Reported measurements

[experimental] Ti6O11 (P-1, Z = 2, diffraction): unit cell volume = 358 Å³
[experimental] SiO2 (high tridymite, P63/mmc, 12 atoms per cell, high-temperature form): unit cell volume = 183 Å³
[experimental] Sc3Rh5B2 (P4/mbm, Z = 2): unit cell volume = 274 Å³
[experimental] C9H9O2 (P-1, 40 atoms per cell, 190 K, diffraction): unit cell volume = 375 Å³
[experimental] Ge3Pb5O11 (P3, Z = 3, 298 K, diffraction): unit cell volume = 966 Å³
[experimental] Hg2F2 (calomel type (D3_1), I4/mmm, Z = 2): unit cell volume = 146 Å³
[experimental] Zn2AsHO5 (Pnnm, Z = 4, diffraction): unit cell volume = 434 Å³
[experimental] ErCoH8C6N6O4 (Cmcm, Z = 4, 150 K, diffraction): unit cell volume = 1240 Å³
[experimental] Na2Mn2O3 (P43212, 28 atoms per cell, 293 K, diffraction): unit cell volume = 391 Å³
[experimental] Zr2Ni (I4/mcm, 12 atoms per cell, diffraction): unit cell volume = 220 Å³
[experimental] K2PdF6 (P-3m1, Z = 1, diffraction): unit cell volume = 132 Å³
[experimental] Cu2ZnSiTe4 (stannite, I-42m, Z = 2, 300 K): unit cell volume = 421 Å³